Simulation summary

1. rock-salt indium nitride (Fm-3m, cubic), -3% [110] uniaxial strain: GGA-PBEsol volume per atom 12.4 Å³ per atom [expt.: unstrained InN (P63mc): volume 15.39 Å³/atom (diffraction)]
2. Zr3S3Se2Te (P3m1), -1.6% biaxial strain in the (0001) plane: DFT-LDA volume per atom 22.5 Å³ per atom
3. triclinic copper tungstate, +3% [001] uniaxial strain: r²SCAN volume per atom 11.3 Å³ per atom [expt.: unstrained CuWO4 (P-1): volume 11.10 Å³/atom (diffraction)]
4. chalcopyrite zinc silicon phosphide: r²SCAN volume per atom 18.9 Å³ per atom
5. WMoO6 (P4/mmm, tetragonal), pressure: 7.5 GPa: PET-OMAD-S (machine-learned potential) volume per atom 13.3 Å³ per atom
6. LaNi8P5 (Pmmn, orthorhombic): r²SCAN volume per atom 12.6 Å³ per atom
7. NiBe2B (Pnma, orthorhombic): r²SCAN volume per atom 7.8 Å³ per atom
8. Ca4N2ClI (P-6m2, hexagonal), -2% [11-20] uniaxial strain: r²SCAN volume per atom 20.6 Å³ per atom